Calculated properties

Cl<sub>6</sub>CrSrTl (P-31c, trigonal) by r2SCAN+U+rVV10 → energy above hull 77 meV/atom, density 3.51 g/cm³, formation energy with spin-orbit coupling -1.767 eV/atom
CdSnAs<sub>2</sub>(110)/CdZnTe<sub>2</sub>(112) [zincblende (110)] heterojunction, lattice match 2 by r2SCAN+rVV10 with dielectric-dependent hybrid r2SCAN band edges (remark: not checked against measurements) → valence offset (film less substrate) 0.26 eV, conduction offset (film less substrate) -1.36 eV
HfZr2C3 (P-3m1) by DFT (r2SCAN) → resistivity rise at 300 K 0.51 % per K, resistivity at 77 K 0.93 μΩ cm, resistivity of 8nm wire along best of three axes at 300 K 55 μΩ cm, current weighted mean free path at 300 K 22 nm, Drude lifetime at 300 K 27 fs, electronic thermal conductivity by Wiedemann Franz at 300 K 45 W/(m K)
Br<sub>2</sub>Cl<sub>5</sub>K<sub>3</sub>Mn<sub>2</sub> (I4/mmm, tetragonal) by r2SCAN+U+rVV10 → electrons per atom (filled shells, Cl 3p) 5.7, band centre from the valence band top (filled shells, Cl 3p) -2.25 eV
RhGe/Ga<sub>2</sub>AsSb(001) metal-semiconductor junction by r2SCAN with HSE06 band edges (remark: this method failed a lab check: a barrier's change between two contacts on one III–V crystal; this method failed a lab check: a barrier's change between two nitrides or other such compounds on Si or Ge) → electron barrier 0.24 eV, hole barrier 0.17 eV
ε-titanium monoxide, +1.5% equibiaxial strain in (0001) by DFT (LDA) → density of states within about 0.2 eV of the Fermi level 0.168 states/eV per atom
Hf<sub>4</sub>N<sub>4</sub>Zr (I4/m, tetragonal) by DFT (r2SCAN) → elastic constant (C11) 410 GPa, elastic constant (C12) 123 GPa, elastic constant (C13) 165 GPa, elastic constant (C33) 423 GPa, elastic constant (C44) 118 GPa, elastic constant (C66) 144 GPa
ThSi2-type uranium disilicide by vdW-DF3-opt2 (remark: in its own antiferromagnetic order) → net moment 0.00 μB/atom
cubic CuS<sub>4</sub>Ti<sub>2</sub> by DFT (r2SCAN) → root-mean-square Fermi velocity 2.87 10⁵ m/s, plasma frequency along a 2.31 eV, plasma frequency along b 2.31 eV, plasma frequency along c 2.31 eV
Al<sub>3</sub>PdSr (I4mm, tetragonal) by DFT (r2SCAN) → density 4.369 g/cm³, mean distance to the nearest neighbour 2.690 Å, lattice constant a 4.358 Å, lattice constant c 11.00 Å, mean distance from the Al site to its first shell of neighbours 2.541 Å
NiPtO3 (R3c) by DFT (r2SCAN) → shear modulus 95 GPa, Young's modulus 249 GPa
O<sub>9</sub>Sr<sub>3</sub>V<sub>2</sub>Zr (C2, monoclinic) by r2SCAN+U and HSE06 (remark: signs depend on the cell's orientation) → piezoelectric strain coefficient (d14) -15.3 pC/N, piezoelectric strain coefficient (d16) -8.8 pC/N, piezoelectric strain coefficient (d21) -1.3 pC/N, piezoelectric strain coefficient (d22) -4.5 pC/N, piezoelectric strain coefficient (d23) -0.7 pC/N, piezoelectric strain coefficient (d25) -7.5 pC/N
CdCr<sub>4</sub>MgSe<sub>8</sub> (F-43m, cubic) by DFT (r2SCAN) → net moment 0.86 μB/atom
Zr6Al2S (P21/c) by DFT (r2SCAN) → field gradient Vzz (Al) 1.42 ×10²¹ V/m², field gradient's asymmetry (Al) 0.56, quadrupole coupling size (Al) 5.03 MHz, highest NQR line (Al) 1.43 MHz, field gradient Vzz (S) -0.87 ×10²¹ V/m², field gradient's asymmetry (S) 0.20
tin (P6<sub>2</sub>22, hexagonal) by r2SCAN+rVV10 → volume 30.9 Å³/atom; vs experiment: Sn (I41/amd): volume 27.06 Å³/atom (298 K, diffraction)
Al<sub>12</sub>Ga<sub>6</sub>Zn (R-3, rhombohedral) by DFT (r2SCAN) → unscreened plasma energy of free electrons 6.65 eV, least unscreened plasma energy over polarisations 6.40 eV, lowest plasmon 14.71 eV, plasmonic quality −ε1/ε2 at 633 nm 1.6, sunlight absorbed by an opaque piece 12 %, daylight through a 10 nm film 8 %
AgCu<sub>2</sub>PS<sub>4</sub> (Pmn2<sub>1</sub>, orthorhombic), sulfur self-interstitial by DD-RSH-CAM → transition level above valence band (+1/0) 0.70 eV, transition level below conduction band (+1/0) 2.16 eV, transition level above valence band (0/-2) 2.43 eV, transition level below conduction band (0/-2) 0.43 eV
YMg4Zn2 (P42/mnm) by DFT (r2SCAN) → energy of formation -0.15 eV/atom
CaI<sub>3</sub>Li (R-3, rhombohedral) by r2SCAN+rVV10 → calculated band gap 4.22 eV
Ba3Y2OsO9 (P-3m1) by DFT (r2SCAN) → mean field temperature 194 K, Curie Weiss temperature 194 K, magnon bandwidth 78 meV
HgOSeTl<sub>4</sub> (P2<sub>1</sub>/m, monoclinic) by r2SCAN+rVV10 → energy above hull 39 meV/atom, cohesive energy 2.68 eV/atom, density 9.54 g/cm³, formation energy with spin-orbit coupling -0.368 eV/atom
calcite calcium carbonate, at a pressure of 4 GPa by DFT (PBEsol) → lowest optical phonon at the zone centre (negative if imaginary) 71.27 cm⁻¹
Cu<sub>7</sub>P (Fm-3m, cubic) by DFT (r2SCAN) → electrons per atom (filled shells, Cu 3d) 9.8, band centre from the Fermi level (filled shells, Cu 3d) -3.35 eV, electrons per atom (filled shells, P 3p) 4.0, band centre from the Fermi level (filled shells, P 3p) -5.19 eV
Sr2CuAtO6 (C2/m) by DFT (r2SCAN) → nearest neighbours (Cu–O) 2.01 Å, nearest neighbours (At–O) 2.09 Å, nearest neighbours (Sr–O) 2.55 Å